When KO3 (I4/mcm) is calculated with DFT-r2SCAN, the maximum magnetic moment on an individual atom is 0.30 μ_B, the saturation magnetisation μ_0M_s is 0.00 T and the FM stabilisation energy against the most favourable competing order is -2 meV per magnetic atom. We ran r2SCAN+U on VMg₂O₃ (#164) and found that its maximum magnetic moment on an individual atom is 2.18 μ_B, its saturation magnetisation μ_0M_s is 0.00 T and its FM stabilisation energy against the most favourable competing order is -272.2 meV per magnetic atom. When Tl₂Tc₃S₂ (#12) is calculated with r2SCAN+rVV10 (remark: the magnetic order is undecided), the maximum magnetic moment on an individual atom is 0.77 μ_B, the saturation magnetisation μ_0M_s is 0.17 T and the magnitude of the spin polarisation P at the Fermi energy is 22 %. When Sn₁₀Mn₅VSb₂ (#22) is calculated with r2SCAN+rVV10, the maximum magnetic moment on an individual atom is 3.64 μ_B, the saturation magnetisation μ_0M_s is 0.13 T and the magnitude of the spin polarisation P at the Fermi energy is 21 %. We ran r2SCAN+rVV10 on SnVO3F (P21) (remark: the magnetic order is undecided) and found that its maximum magnetic moment on an individual atom is 1.54 μ_B, its saturation magnetisation μ_0M_s is 0.34 T, its magnitude of the spin polarisation P at the Fermi energy is 95 % and its FM stabilisation energy against the most favourable competing order is 0.0 meV per magnetic atom. When Ni₁₅Fe₄Si (#123) is calculated with DFT-r2SCAN (remark: the magnetic order is undecided), the maximum magnetic moment on an individual atom is 3.22 μ_B, the saturation magnetisation μ_0M_s is 1.20 T, the magnitude of the spin polarisation P at the Fermi energy is 54 % and the FM stabilisation energy against the most favourable competing order is 3 meV per magnetic atom. When OsLuTm₄Te₄ (#2) is calculated with r2SCAN+rVV10 (remark: 4f moments left out), the maximum magnetic moment on an individual atom is 0.04 μ_B, the saturation magnetisation μ_0M_s is 0.02 T and the magnitude of the spin polarisation P at the Fermi energy is 22 %. When Ga₃Fe₅Ge₂ (#63) is calculated with DFT-r2SCAN, the maximum magnetic moment on an individual atom is 2.51 μ_B, the saturation magnetisation μ_0M_s is 0.00 T, the magnitude of the spin polarisation P at the Fermi energy is 0.00 % and the FM stabilisation energy against the most favourable competing order is -13 meV per magnetic atom. When MnAgSbO₄F₂ (#71) is calculated with r2SCAN+U+rVV10, the maximum magnetic moment on an individual atom is 4.22 μ_B, the saturation magnetisation μ_0M_s is 0.00 T and the FM stabilisation energy against the most favourable competing order is -18 meV per magnetic atom. We ran DFT-r2SCAN on Co₃Fe (#123) and found that its maximum magnetic moment on an individual atom is 3.01 μ_B, its saturation magnetisation μ_0M_s is 2.25 T, its magnitude of the spin polarisation P at the Fermi energy is 64 % and its FM stabilisation energy against the most favourable competing order is 196 meV per magnetic atom. In experiments on SnTiCo2 (Fm-3m), the ordered moment is 1.03 μB (for Co, Moment per Co) and the saturation moment per atom is 0.4925 μB (L2_1 Heusler, 5 K, SQUID magnetometry). We ran DFT-r2SCAN on L21 SnTiCo₂ and found that its maximum magnetic moment on an individual atom is 1.25 μ_B, its saturation magnetisation μ_0M_s is 0.42 T, its magnitude of the spin polarisation P at the Fermi energy is 100 % and its FM stabilisation energy against the most favourable competing order is 122 meV per magnetic atom. When MoCrBaTe₄ (#1) is calculated with DFT-r2SCAN (remark: the magnetic order is undecided), the maximum magnetic moment on an individual atom is 3.39 μ_B, the saturation magnetisation μ_0M_s is 0.15 T, the magnitude of the spin polarisation P at the Fermi energy is 28 % and the FM stabilisation energy against the most favourable competing order is 0.0 meV per magnetic atom. When Co₃Mn₂MoB₃ (#51) is calculated with DFT-r2SCAN, the maximum magnetic moment on an individual atom is 2.96 μ_B, the saturation magnetisation μ_0M_s is 1.33 T, the magnitude of the spin polarisation P at the Fermi energy is 48 % and the FM stabilisation energy against the most favourable competing order is 55 meV per magnetic atom. We ran DFT-r2SCAN on Fe₂ZrSiC (#63) and found that its maximum magnetic moment on an individual atom is 1.78 μ_B, its saturation magnetisation μ_0M_s is 0.00 T, its magnitude of the spin polarisation P at the Fermi energy is 0.00 % and its FM stabilisation energy against the most favourable competing order is -40 meV per magnetic atom. When Fe₂Ta₃Si (#10) is calculated with DFT-r2SCAN, the maximum magnetic moment on an individual atom is 2.41 μ_B, the saturation magnetisation μ_0M_s is 0.00 T, the magnitude of the spin polarisation P at the Fermi energy is 0.00 % and the FM stabilisation energy against the most favourable competing order is -21 meV per magnetic atom. We ran r2SCAN+rVV10 on IrBi₂O₅ (#71) and found that its maximum magnetic moment on an individual atom is 0.28 μ_B, its saturation magnetisation μ_0M_s is 0.00 T, its magnitude of the spin polarisation P at the Fermi energy is 0.00 % and its FM stabilisation energy against the most favourable competing order is -11 meV per magnetic atom. When Pd₄Co₁₂N₃ (#123) is calculated with DFT-r2SCAN, the maximum magnetic moment on an individual atom is 2.15 μ_B, the saturation magnetisation μ_0M_s is 1.27 T, the magnitude of the spin polarisation P at the Fermi energy is 74 % and the FM stabilisation energy against the most favourable competing order is 17 meV per magnetic atom. We ran DFT-r2SCAN on Co₂Mg₃Tb₂ (#65) (remark: 4f moments left out) and found that its maximum magnetic moment on an individual atom is 1.46 μ_B, its saturation magnetisation μ_0M_s is 0.00 T, its magnitude of the spin polarisation P at the Fermi energy is 0.00 % and its FM stabilisation energy against the most favourable competing order is -28 meV per magnetic atom. When RuFeY₅ (#9) is calculated with DFT-r2SCAN, the maximum magnetic moment on an individual atom is 2.43 μ_B, the saturation magnetisation μ_0M_s is 0.00 T, the magnitude of the spin polarisation P at the Fermi energy is 0.00 % and the FM stabilisation energy against the most favourable competing order is -43 meV per magnetic atom. When PtNiDyO₄ (#2) is calculated with r2SCAN+U (remark: 4f moments left out), the maximum magnetic moment on an individual atom is 1.63 μ_B, the saturation magnetisation μ_0M_s is 0.04 T and the magnitude of the spin polarisation P at the Fermi energy is 2 %. We ran DFT-r2SCAN on Pt₃Co₂Fe (#65) and found that its maximum magnetic moment on an individual atom is 3.39 μ_B, its saturation magnetisation μ_0M_s is 1.21 T, its magnitude of the spin polarisation P at the Fermi energy is 55 % and its FM stabilisation energy against the most favourable competing order is 9 meV per magnetic atom. We ran DFT-r2SCAN on NiMn₃ (#115) (remark: the magnetic order is undecided) and found that its maximum magnetic moment on an individual atom is 3.63 μ_B, its saturation magnetisation μ_0M_s is 0.00 T, its magnitude of the spin polarisation P at the Fermi energy is 0.00 % and its FM stabilisation energy against the most favourable competing order is -220 meV per magnetic atom. When tapiolite-(Mn) (Ta₂MnO₆) is calculated with PBE0, the maximum magnetic moment on an individual atom is 4.22 μ_B, the saturation magnetisation μ_0M_s is 0.00 T and the FM stabilisation energy against the most favourable competing order is -4 meV per magnetic atom. We ran DFT-r2SCAN on RuCa₃NaO₆ (#167) and found that its maximum magnetic moment on an individual atom is 1.55 μ_B, its saturation magnetisation μ_0M_s is 0.00 T and its FM stabilisation energy against the most favourable competing order is -30 meV per magnetic atom.